{"formula": "Rh2Pt5Cu2", "sg": "C2/m, No. 12", "xc": "DFT (r2SCAN)", "average Bader charge of Rh [e]": 0.14, "average Bader charge of Pt [e]": -0.21, "average Bader charge of Cu [e]": 0.39}
{"formula": "VAs3O9", "sg": "Cc, No. 9", "xc": "r2SCAN+U", "C11 [GPa]": 95.2, "C12 [GPa]": 45.3, "C13 [GPa]": 20.4, "C22 [GPa]": 111, "C23 [GPa]": 32.4, "C33 [GPa]": 70.2}
{"formula": "La3RhPd2In3", "sg": "P-62m, No. 189", "xc": "DFT (r2SCAN)", "imaginary part of the interband dielectric function at 3 eV": 11, "imaginary part of the interband dielectric function at 5 eV": 7.7}
{"formula": "NaTlCaF6", "sg": "P42nm, No. 102", "xc": "DFT (r2SCAN)", "Vzz at the Ca nucleus [×10²¹ V/m²]": 2.28, "electric field gradient asymmetry η at the calcium nucleus": 0.36, "magnitude of e²qQ/h at the Ca site [MHz]": 2.25, "frequency of the uppermost Ca NQR line [MHz]": 0.475}
{"formula": "orthorhombic CaGeO3 perovskite", "case": "p-type conduction", "xc": "r2SCAN + SOC", "(S²σ/τ)_max at T = 300 K [×10¹⁰ W/(m K² s)]": 19, "(S²σ/τ)_max at T = 600 K [×10¹⁰ W/(m K² s)]": 42, "(S²σ/τ)_max at T = 900 K [×10¹⁰ W/(m K² s)]": 49}
{"formula": "MgZrIrRh", "sg": "P-42m, No. 111", "xc": "DFT-PBEsol", "remark": "without LO-TO splitting", "ω_max(Γ) [cm^-1]": 343}
{"formula": "Ti3Au2In", "sg": "P4/mmm", "case": "at 16 GPa", "xc": "DFT-PBEsol", "relative volume change [%]": -8.980}
{"formula": "BaMgAl2Si", "sg": "Imm2, No. 44", "xc": "DFT (r2SCAN)", "C11 [GPa]": 87.6, "C12 [GPa]": 25.4, "C13 [GPa]": 32.1, "C22 [GPa]": 109, "C23 [GPa]": 36.3, "C33 [GPa]": 96.9}
{"formula": "Mg6RhPd", "sg": "I4/mmm, No. 139", "xc": "DFT (r2SCAN)", "intraband plasma frequency [eV]": 5.47, "Fermi-surface rms average of vF [×10⁵ m/s]": 7.92, "bulk resistivity × electron mean free path [×10⁻¹⁶ Ω m²]": 13.9, "ωp,min [eV]": 4.89, "maximum plasma frequency [eV]": 5.74, "ρλ along the most favorable axis [×10⁻¹⁶ Ω m²]": 13.1}
{"formula": "GaN", "case": "Zr-on-Ga substitution", "xc": "r2SCAN with HSE06 band edges", "remark": "further charges may be stable", "(+/0) thermodynamic transition level above the valence band edge [eV]": 3.17, "(+/0) thermodynamic transition level below the conduction band edge [eV]": 0.03}
{"formula": "La2BeO4", "sg": "I-42d, No. 122", "xc": "DFT (r2SCAN)", "crystallographic density Dx [g/cc]": 5.37, "cohesive energy Ec [eV atom⁻¹]": 6.63}
{"formula": "HfNi2Pd", "sg": "P4/mmm, No. 123", "xc": "DFT (r2SCAN)", "average Bader charge of Hf [e]": 1.70, "average Bader charge of Ni [e]": -0.43, "average Bader charge of Pd [e]": -0.83}
{"formula": "Fe2CN", "sg": "P-42m, No. 111", "xc": "DFT (r2SCAN)", "altermagnetic (AM) stabilisation energy ΔE = min(E_non-AM) − min(EAM) [meV per magnetic atom]": -4.9}
{"formula": "Mg3RhPd2", "sg": "P4/mmm, No. 123", "xc": "DFT (r2SCAN)", "imaginary part of the interband dielectric function at 0.5 eV": 58, "imaginary part of the interband dielectric function at 0.75 eV": 42, "imaginary part of the interband dielectric function at 1 eV": 33, "imaginary part of the interband dielectric function at 1.25 eV": 26, "imaginary part of the interband dielectric function at 1.5 eV": 22, "imaginary part of the interband dielectric function at 2 eV": 13}
{"formula": "Y2CuAl", "sg": "Amm2, No. 38", "xc": "DFT (r2SCAN)", "maximum ρλ over the transport axes [×10⁻¹⁶ Ω m²]": 27.6, "spin polarisation of the current [%]": 7}
{"formula": "Sn6S2Se3Te", "sg": "C2/m, No. 12", "xc": "PET-OMat-S (machine-learned potential)", "lowest optical phonon frequency at Γ (imaginary shown as negative) [cm^-1]": -33.90}
{"formula": "wurtzite BP", "xc": "G0W0 from r2SCAN, with spin-orbit coupling where it matters, at 300 K", "p-type DOS effective mass md* at the G₀W₀ level [m_0]": 0.51}
{"formula": "Ca3B2N4", "sg": "Pnnm", "case": "Pm on Ca's site, site 2a at 0 0 0", "xc": "r2SCAN with HSE06 band edges", "remark": "further charges may be stable", "emission linewidth at 300 K for hole capture by the 0 charge state [eV]": 0.54}
{"formula": "KPrTe4", "sg": "P4/nbm, No. 125", "xc": "r2SCAN+rVV10", "remark": "4f levels left out", "energy above the convex hull [meV per atom]": 0.0, "crystallographic density Dx [g/cc]": 5.46, "formation energy per atom including spin-orbit coupling [eV atom⁻¹]": -1.130}
{"formula": "UVP", "sg": "Pnma", "xc": "DFT (r2SCAN)", "normalized first moment of the occupied P 3p projected density of states about EF [eV]": -4.28}
{"formula": "HfV5W2", "sg": "I4/mmm, No. 139", "xc": "DFT-PBEsol", "lowest optical phonon frequency at Γ (imaginary shown as negative) [cm^-1]": 106.5, "phonon-limited in-plane resistivity ρab at 300 K [μΩ·cm]": 23.01, "c-axis resistivity due to electron-phonon scattering at 300 K [μΩ·cm]": 22.52, "electron-phonon coupling constant λ": 1.162, "electron MFP at 300 K [nm]": 2.298}
{"formula": "InAlN2", "sg": "P3m1, No. 156", "case": "biaxially strained by +0.5% in the (11-20) plane", "xc": "DD-PBE0", "calculated VBM–CBM gap [eV]": 2.0, "measured": "Al0.5In0.5N (alloy, wurtzite, P63mc): optical gap 2.56 eV (film, sputtered on sapphire, degenerate n-type 10^20-10^21 cm-3, Burstein-Moss shifted)"}
{"formula": "Cr2GeC MAX phase", "sg": "P63/mmc, No. 194", "xc": "DFT (r2SCAN)", "magnitude of e²qQ/h at the Ge site [MHz]": 91.2, "frequency of the uppermost Ge NQR line [MHz]": 15.2, "Vzz at the C nucleus [×10²¹ V/m²]": 0.22, "electric field gradient asymmetry η at the carbon nucleus": 0.00}
{"formula": "Sr2Ir3Al9", "sg": "Cmcm, No. 63", "xc": "DFT (r2SCAN)", "Re(ε) at 633 nm": 8.6, "imaginary part of the dielectric constant at a wavelength of 633 nm": 13}
{"formula": "Lu2V2O7", "sg": "C2/m, No. 12", "xc": "DFT (r2SCAN)", "remark": "the magnetic order is undecided", "maximum local magnetic moment [Bohr magnetons]": 0.77, "saturation magnetization [T]": 0.15, "ferromagnetic stabilization energy relative to the lowest competing magnetic order [meV per magnetic atom]": 0.0, "measured": "Lu2V2O7 (Fd-3m): ordered moment 0.97 μB (powder, for V, 5 K, SQUID saturation moment per V); Lu2V2O7 (pyrochlore, Fd-3m): saturation moment per atom 0.169 μB (4.2 K)"}
{"formula": "K2PdBrCl3", "sg": "Amm2, No. 38", "xc": "r2SCAN+rVV10", "energy above the convex hull [meV per atom]": 1, "cohesive energy Ec [eV atom⁻¹]": 3.25, "crystallographic density Dx [g/cc]": 3.03}
{"formula": "Sc4Mg3Zn", "sg": "P4/mmm, No. 123", "xc": "DFT (r2SCAN)", "remark": "the magnetic order is undecided", "maximum local magnetic moment [Bohr magnetons]": 0.24, "saturation magnetization [T]": 0.00, "spin polarization ratio at the Fermi energy (absolute value) [%]": 0.00, "ferromagnetic stabilization energy relative to the lowest competing magnetic order [meV per magnetic atom]": 0.0}
{"formula": "Y3Ir2CuAl3", "sg": "P-62m, No. 189", "xc": "DFT (r2SCAN)", "modulus of elasticity in shear [GPa]": 47.3, "Young modulus [GPa]": 125, "Poisson ratio (ν)": 0.32, "crystallographic density Dx [g/cc]": 7.79, "bulk modulus under hydrostatic loading [GPa]": 115, "AU": 0.41}
{"formula": "Os(NH3)4(NO)Cl3", "sg": "I4mm, No. 107", "xc": "r2SCAN+rVV10", "calculated smallest direct gap including spin–orbit coupling (SOC) [eV]": 2.61}
{"formula": "TaV2C2", "sg": "Immm, No. 71", "xc": "SevenNet-l3i5 (machine-learned potential)", "compression modulus [GPa]": 254}
{"formula": "Y3CuSiS7", "sg": "P63", "xc": "DFT (r2SCAN)", "average self-force constant of Y [N/m]": 112, "average self-force constant of Cu [N/m]": 112, "average self-force constant of Si [N/m]": 313, "average self-force constant of S [N/m]": 142}
{"formula": "CrB-type NiB", "case": "-4.5% [010] uniaxial strain", "xc": "MACE-MPA-0 (machine-learned potential)", "remark": "without LO-TO splitting", "ω_max(Γ) [cm^-1]": 737}